First-principles data

1. Ni(111) deposited on YOF(0001): r2SCAN+rVV10 shortest interatomic distance across the interface 2.24 Å, interface dipole Δ 1.12 eV
2. Pd2LaSi in Pnma: Meep, on r2SCAN dense-line contrast of the mask 95.0 %, mask-induced best-focus difference between two pitches 7.7 nm
3. BaAuO2 in C2/m, at 300 K: r²SCAN frequency at 50% cumulative lattice thermal conductivity for 100 nm grains 66 cm⁻¹, frequency at 90% cumulative lattice thermal conductivity for 100 nm grains 328 cm⁻¹
4. Sn3CdCs2Se8 in P2_12_12_1, r2SCAN+rVV10 optimized structure: HLE17 calculated electronic band gap 1.52 eV; vs lab value: band gap 2.16 eV (orthorhombic)
5. LiAl(PO4)(OH) in P-1, at 600 K: r²SCAN κ_lat 4.9 W/(m·K), lattice contribution to thermal conductivity in the isotopically pure limit 4.9 W/(m·K), κ_ph with boundary scattering for 100 nm grains 4.2 W/(m·K), lattice thermal diffusivity α_L 1.3 mm²/s, ρc_v 3.79 MJ/(m³ K), heat-capacity-weighted relative anharmonic linewidth (% of phonon frequency) 5.6
6. SnIn3AgAu in Pmm2: HSE (remark: doubtful) ΔH_mix relative to AuAgIn4 (P4/mmm) and AuAgSn4 (P4/mmm) -6.498 meV/atom
7. MgRh2SnO6 in R3: r²SCAN maximum e_33 over all directions 0.53 C/m2, maximum d_33 over all directions 3.7 pC/N, highest shear-mode piezoelectric charge coefficient 5.4 pC/N, magnitude of the hydrostatic piezoelectric coefficient d_h 0.2 pC/N, maximum longitudinal piezoelectric voltage coefficient g_33* 31.8 mV m/N, maximum piezoelectric coupling k² for the thickness mode 0.7 %
8. Sc4BCl6 in Pbam: r²SCAN volume per atom 23.9 Å^3/atom; vs lab value: volume 23.41 Å³/atom (diffraction)
9. Ti2Nb3N5 in C2/m, (100) surface, 10.2 Å film: HSE calculated electronic band gap 0.00 eV
10. CuTiZr in P4/mmm: r²SCAN zirconium 4d density of states at the Fermi energy per eV per zirconium atom 0.39, titanium 3d density of states at the Fermi energy per eV per titanium atom 0.64, copper 3d density of states at the Fermi energy per eV per copper atom 0.071
11. BaHf2F11 in Ibam: r²SCAN resistivity–mean free path product along the worst axis 228 ×10⁻¹⁶ Ω m², transport spin polarisation -100 %
12. WO3 in P2_1/c, Sb at the W position (Sb_W): r2SCAN with HSE06 band edges 0–0 transition energy for electron capture starting from charge state 0 2.12 eV
13. Cr2AlC(0001) deposited on hexagonal BN(0001): r2SCAN+rVV10 (remark: this method failed a lab check: work of separation) work of interfacial separation 0.97 J m⁻²
14. Sn4In7Mg4Y3N18 in P3: r²SCAN magnetic moment per atom 0.00 μB/atom
15. rock-salt CaSe, temperature: 300: HSE c-axis lattice thermal conductivity at 300 K from the Boltzmann transport equation with HSE06 15.00 W/(m·K)
16. Au4SrS3 in P2_1/m: r²SCAN theoretical density 8.54 g/cc, decomposition energy (negative if stable) 38 meV/atom, atomization energy per atom 3.71 eV/atom, D(E_F) 0.01 per eV per atom
17. Rb2SbB3O8 in P2_1/c, O vacancy defect (Vac_O), Wyckoff position 4e at (0.05, 0.65, 0.71): r2SCAN with HSE06 band edges (remark: further charges may be stable) N_unpaired (q = +2) 0.00, N_unpaired (q = +1) 1, N_unpaired (q = 0) 0.00
18. AuHgK2Cl6 in C2/m: r2SCAN+rVV10 E_above_hull 42 meV/atom, atomization energy per atom 2.73 eV/atom, theoretical density 4.12 g/cc, heat of formation with spin-orbit effects included -1.304 eV/atom
19. AgCs2Br3Cl in Amm2: r2SCAN+rVV10 closest Ag–Cl contact distance 2.46 Å, closest Ag–Br contact distance 2.57 Å, closest Cs–Cl contact distance 3.49 Å
20. Cd2SeS in P3m1: r2SCAN+rVV10 energy separation between the two highest valence bands 0.00 eV
21. GaO in P4_12_12: r²SCAN maximum Pockels coefficient r_max 0.33 pm/V, largest EO figure of merit n³r 2.45 pm/V, maximum electro-optic figure of merit n³r/ε (ε along the field) 0.36 pm/V
22. B2 NiMn, at a temperature of 600 K: r²SCAN phonon frequency below which 50% of the heat is carried 154 cm⁻¹, phonon frequency below which 90% of the heat is carried 223 cm⁻¹
23. Bi2MgCa2 in Cmc2_1, mobile holes (h⁺): HSE06 with spin–orbit coupling peak τ-scaled power factor σS²/τ at 600 K 7.0 ×10¹⁰ W/(m K² s), peak τ-scaled power factor σS²/τ at 900 K 14 ×10¹⁰ W/(m K² s)
24. ZrSe3 in P21/m, Mo substituting for Zr, 1 in 12: SevenNet-l3i5 (machine-learned potential) (remark: doubtful: it includes the strain energy of another functional's geometry) ΔE_sub 3.60 eV
25. GaSm3C in Pm-3m: r²SCAN bulk modulus B 74 GPa
26. Mg7S3SeTe3 in R3m: r²SCAN (remark: without LO-TO splitting) ω_max(Γ) 389 cm⁻¹
27. Li2BaIn2Sn2 in R-3m: r²SCAN plasma frequency ω_p 1.59 eV, v_F,rms 4.81 ×10⁵ m/s, resistivity–mean free path product (ρλ) 103 ×10⁻¹⁶ Ω m², lowest Drude plasma frequency 1.21 eV, largest principal value of ω_p 1.75 eV, figure of merit ρλ along the optimal transport axis 84.4 ×10⁻¹⁶ Ω m²
28. Ga2SeS in P2/m, [010] axis strained uniaxially by -1%: GGA-PBEsol volume per atom 21.0 Å^3/atom
29. Pt4Zn5Mg3O16 in Cmm2: r²SCAN calculated E_g^dir 1.48 eV, calculated SOC-corrected band gap 1.49 eV
30. Mn2Na2S3 in C2/c: r²SCAN (remark: without LO-TO splitting) ω_max(Γ) 347 cm⁻¹
31. C14H13Cl2NO2S in P-1: r2SCAN+rVV10 shifted to the HSE06 gap principal refractive index at 589 nm (axis inclined 32° to c) 1.63, refractive index at 589 nm in a direction 36° from the b axis 1.88, refractive index at 589 nm for light polarized almost perpendicular to the bc plane 1.98
32. Ca3Pd4Si4 in Immm: r²SCAN interband ε_2 at 3 eV 6.2, interband ε_2 at 5 eV 5.9